DFT results

Q: What does HSE06+D3 give for bromine(I) chloride (BrCl) (No. 144)?
A: The calculated energy gap is 2.91 eV.

Q: What does DFT-PBE give for NiBa₂Cl₆ (No. 225)?
A: The calculated energy gap is 1.26 eV.

Task: estimate the hybrid DFT (HSE06) result for CdHTeF (No. 184).
Answer: calculated energy gap 1.64 eV

Task: estimate the GW (G0W0 from PBE) result for Zn2SSe (P-4m2) (+1.5% biaxial strain in the (001) plane).
Answer: calculated energy gap 2.60 eV

Q: What does HSE06@PBE give for GaBNAs (No. 187) (+2% strain along [112̄0], no Poisson relaxation)?
A: The calculated energy gap is 1.06 eV.

Task: estimate the DFT-PBEsol result for TiSiC₂ (No. 186).
Answer: calculated energy gap 0.98 eV

Q: What does hybrid DFT (HSE06) give for rubidium auride (RbAu) (No. 221)?
A: The calculated energy gap is 0.45 eV.

Task: estimate the DFT (r2SCAN) result for 3R-RhAgO₂.
Answer: calculated energy gap 0.86 eV
When RhAgO2 (R-3m) is measured, the optical gap is 1.7 eV (the onset of absorption, at an unstated temperature, by diffuse reflectance, on a powder in KBr).